The electron affinity of palladium is 54 kJ/mol. For silver, the electron affinity is 126 kJ/mol. Cadmium has no positive electron affinity: its atomic anion is unbound. In the gas phase, indium has an electron affinity of 37 kJ/mol as a free atom.